Calculated properties

DFT-r2SCAN predicts that ε-TiH2 (I4/mmm) (remark: doubtful) has a Fermi velocity averaged over the Fermi surface of 2.695 10⁵ m/s.
DFT-PBE predicts that F$_3$O$_4$PSn$_3$ (R3) has a D$_{calc}$ of 3.99 g cm⁻³, a ΔE vs. competing phases of -6 meV per atom and a cohesive energy of 4.66 eV/atom.
PBE+D3(BJ) predicts that calcium digermanide (CaGe$_2$) (I4/mmm) has an average DOS within approximately ±0.2 eV of the Fermi level of 0.491 states/eV per atom and a Fermi velocity averaged over the Fermi surface of 5.901 10⁵ m/s.
DFT-r2SCAN gives BaNbO$_6$Ta (Pmc2$_1$) a D$_{calc}$ of 6.75 g cm⁻³, a ΔE vs. competing phases of 1 meV per atom and a cohesive energy of 6.92 eV/atom.
PET-MAD-S 1.6 (machine-learned potential) predicts that octalithium stannate (Li$_8$SnO$_6$) (R-3) has a mean phonon thermal conductivity κ$_{ph}$ at a temperature of 300 K of 4.859 W m⁻¹ K⁻¹, a lattice thermal conductivity κ$_⊥$ (normal to c) at room temperature of 4.503 W m⁻¹ K⁻¹, a c-axis phonon thermal conductivity κ$_{ph}$ at room temperature of 5.573 W m⁻¹ K⁻¹ and a mean κ$_{lat}$ of the monoisotopic crystal at room temperature of 4.889 W m⁻¹ K⁻¹.
DFT-PBEsol predicts that rock-salt lead monosulfide (biaxially strained by -1.5% in the (001) plane) has a softest optical mode frequency at q = 0 (negative if unstable) of 67.29 1/cm.
DFT-r2SCAN gives AlCSc (P4/nmm) a D$_{calc}$ of 3.28 g cm⁻³, a cohesive energy of 5.59 eV/atom and a total density of states (TDOS) at E$_F$ of 0.23 per eV per atom.
PET-OMAD gives Hf$_2$O (P-3m1) an isochoric thermal pressure coefficient γ$_V$ (ML potential, 300 K) of 4.84 MPa/K.
DFT-r2SCAN predicts that Ca7UP2 (R-3m) has a net spin moment of 0.00 Bohr magnetons per atom.
r2SCAN+rVV10 gives caesium dithionate (Cs$_2$S$_2$O$_6$) (P6$_3$mc) a volume per atom of 19.2 A^3/atom. In experiments on Cs2S2O6 (P63mc), the volume is 20.19 Å³/atom (diffraction).
DFT-PBE gives a neutral Si interstitial in diamond cubic Si (Fd-3m) (54-atom cell, from the pure elements) (remark: doubtful) an energy of formation of 3.45 eV.
DFT-PBE predicts that LiNaS (F-43m) has a volume per atom of 20.0 A^3/atom.